crystal; space group; case; experiment; method; result
rutile MgF2; P42/mnm; r2SCAN-optimized structure; band gap 12.4 eV (reflectance); r²SCAN0; calculated minimum vertical gap between the valence and conduction bands 10.81 eV
CaVO2; R-3m; -; -; r²SCANh; "calculated minimum vertical gap between the valence and conduction bands 3.04 eV; ρ 4.44 g/cm³"
Bi6UO12; R-3; -; -; HSE; "calculated minimum vertical gap between the valence and conduction bands 3.33 eV; calculated E_g^SOC 3.02 eV; calculated direct gap E_g,dir with spin-orbit coupling included 3.07 eV"
SrTiSi2O7; Cmcm; -; -; HSE; "calculated minimum vertical gap between the valence and conduction bands 5.82 eV; calculated E_g^SOC 5.75 eV"